Cs3NaAu2P2 (cesium sodium gold phosphide) in Pm by r²SCAN+rVV10 => m_h* along b 1.7 m0, hole effective mass m_h* at 4° from [001] 2.3 m0, effective mass of holes at 4° to the bc-plane normal 7.2 m0
intermetallic Pt2NiAl in P4/mmm by r²SCAN => computed band gap with SOC 0.00 eV
C20H14F4O4 in P-1, pressure: 0.5 GPa by DD-r²SCANH => computed bandgap energy 4.93 eV
intermetallic InAl8 in I4/mmm, (100) slab, d_slab = 13.2 Å by LDA => computed bandgap energy 0.00 eV
K6H5Cl in C2/m by HSE06 => computed bandgap energy 4.92 eV
Yb2(C2O4)(HPO3)2·4H2O in P-1 by r²SCAN => EFG V_zz (C) 3.88 ×10²¹ V/m², electric field gradient asymmetry η at the carbon nucleus 0.33, EFG V_zz (P) 2.49 ×10²¹ V/m², electric field gradient asymmetry η at the phosphorus nucleus 0.95
V2IrGe in P21/m by r²SCAN => minimum vanadium–germanium bond distance d_min 2.56 Å, minimum vanadium–iridium bond distance d_min 2.57 Å
ZrO2 in P42/nmc by rigid-ion Morse (force field) (remark: doubtful) => volume 11.0 Å³/atom [measured: volume = 11.16 Å³/atom (diffraction)]